Calculated properties

When As$_4$Si$_3$ in P-43m is calculated with HSE06, the calculated lowest direct bandgap is 1.02 eV and the calculated SOC-corrected band gap is 0.92 eV. We ran r²SCAN on CrRh2O6 in P42/mnm (remark: metallic, and in good metals electrons carry most of the heat) and found that its ratio of bulk modulus to shear modulus is 2.43, its speed of longitudinal sound waves is 7.77 km/s, its shear-wave speed c$_s$ is 4.00 km/s, its average speed of sound is 4.48 km/s, its Debye temp. is 618 K and its minimum lattice thermal conductivity is 1.9 W m⁻¹ K⁻¹. We ran r2SCAN+rVV10 on BiInNb$_3$ in Pmma and found that its magnetization M is 0.00 μB per atom. We ran GGA-PBEsol on La$_2$LiO$_6$Ru in C2/m (biaxial ε$_∥$ = -3.6%, (001) plane) and found that its magnetization M is 0.30 μB per atom. We ran r2SCAN+rVV10 shifted to the HSE06 gap on Cl$_7$KSb$_2$ in P-1 and found that its direct absorption onset at α = 1 μm⁻¹ is 4.38 eV, its calculated absorption onset relative to the band gap is 0.10 eV, its direct absorption onset at α = 10 μm⁻¹ is 4.55 eV, its absorption coefficient at 589 nm from direct transitions is 0.00 per μm and its photovoltaic efficiency limit of a 0.5 μm film from direct optical transitions is 0.0 %. We ran r²SCAN on Rh4Sn3Sb in Pm and found that its elastic stiffness constant C$_{46}$ is -0.4 GPa. When P$_8$Sr(101) surface in P-1 is calculated with r²SCAN, the specific surface energy is 0.51 J m⁻². When CrF$_6$Ti in P-1 is calculated with r2SCAN+U, the m$_e$* is 2.30 m_e. When FNa$_5$O$_{16}$Si$_4$Tm$_4$ in I-4 is calculated with r²SCAN, the electron DOS effective mass is 0.49 m_e, the effective density of states in the conduction band at 300 K is 8.7e+18 cm⁻³, the energy difference between the first and second conduction bands is 1.16 eV, the effective mass of holes is 9.0 m_e, the m$_h$* (DOS) is 12 m_e and the N$_V$ (300 K) is 1e+21 cm⁻³. When Pt on GaSb(110) is calculated with r2SCAN with HSE06 band edges (remark: this method failed a lab check: a barrier's change between two contacts on one III–V crystal; this method failed a lab check: a barrier's change between two nitrides or other such compounds on Si or Ge), the Schottky barrier Φ$_n$ is 0.409 eV and the Schottky barrier Φ$_p$ is 0.128 eV. When CaMg$_4$Si$_3$ in P4/mmm is calculated with r²SCAN, the Ca 3d PDOS at E$_F$ (states/eV/Ca atom) is 0.14 and the Si 3p PDOS at E$_F$ (states/eV/Si atom) is 0.28. When MoO$_5$Pt in P2$_1$/c is calculated with r2SCAN+rVV10, the formation enthalpy is -1.43 eV/atom. When GaNiRh$_2$Sc$_4$ in R-3m is calculated with r²SCAN, the density of states at the Fermi energy is 0.53 per eV per atom. We ran r²SCAN on GaHf$_6$Sn$_2$ in P-62m and found that its bulk modulus B$_0$ is 125 GPa. When Sc6FeBi2 in P-62m is calculated with r²SCAN, the 3d orbital population per Sc atom (occupied states) is 1.9, the mean energy of the filled scandium 3d states measured from the Fermi level is -1.41 eV, the 3d orbital population per Fe atom (occupied states) is 6.8, the mean energy of the filled iron 3d states measured from the Fermi level is -2.44 eV, the 6s orbital population per Bi atom (occupied states) is 1.7 and the mean energy of the filled bismuth 6s states measured from the Fermi level is -11.49 eV. We ran GGA-PBEsol on Br$_6$FeInV in P312 (remark: not the ground state) and found that its average DOS within approximately ±0.2 eV of the Fermi level is 1.275 states/eV per atom, its spin polarization ratio near the Fermi energy is -3.54 %, its Voigt–Reuss–Hill shear modulus is 8.61 GPa, its Young's modulus (Voigt–Reuss–Hill average) is 22.10 GPa, its C11 is 44.23 GPa and its C12 is 17.86 GPa. When Al$_2$BiPd$_8$ in Cm is calculated with r²SCAN, the formation enthalpy is -0.47 eV/atom. We ran HSE06 on BaCr$_4$Mn$_3$O$_{12}$ in Im-3 and found that its calculated bandgap E$_g$ for a single spin orientation is 4.80 eV. We ran SevenNet-0 (machine-learned potential) on K$_3$S$_2$Se$_2$V in Cmm2 and found that its bulk modulus B$_0$ is 6 GPa. We ran r²SCAN on AuPtSn$_2$ in P-3m1 and found that its unscreened free-carrier plasma energy ħω_p is 6.44 eV, its lowest principal unscreened plasma frequency is 5.58 eV, its energy of the lowest-lying plasmon is 13.21 eV, its −Re(ε)/Im(ε) at a wavelength of 633 nm is 0.57, its absorptance averaged over the solar spectrum in the opaque limit is 30 % and its visible transmittance T$_{vis}$ at a film thickness of 10 nm is 21 %. We ran GGA-PBEsol on AlCoRuTi(210) surface in F-43m (non-spin-polarized) and found that its specific surface energy is 3.04 J m⁻². We ran r²SCAN on As$_4$HfNiPd$_3$Ti$_2$ in Pm and found that its elastic stiffness constant C$_{44}$ is 62.3 GPa, its elastic stiffness constant C$_{55}$ is 59.6 GPa, its elastic stiffness constant C$_{66}$ is 68.9 GPa, its elastic stiffness constant C$_{15}$ is 1.8 GPa, its elastic stiffness constant C$_{25}$ is 0.9 GPa and its elastic stiffness constant C$_{35}$ is 7.6 GPa. When PbTe$_3$Tl$_4$ in I4/mcm is calculated with HSE06, the calculated lowest direct bandgap is 0.37 eV. As measured, it has a band gap of 0.19 eV (tetragonal, single crystal, ellipsometry / UV-vis diffuse reflectance). When Ge$_4$Ni$_{15}$Zn in P4/mmm is calculated with r²SCAN, the μ_0M_s is 0.14 T and the spin polarization at the Fermi level is -66 %.